For molybdenum, the ionization potential is 684 kJ/mol. The ionization potential of the carbon atom is 1086 kJ/mol. For No, the ionization potential is 639 kJ/mol. Praseodymium has an ionization potential of 528 kJ/mol. Ytterbium's ionization potential is 603 kJ/mol. In the gas phase, gold has an ionization potential of 890 kJ/mol as a free atom.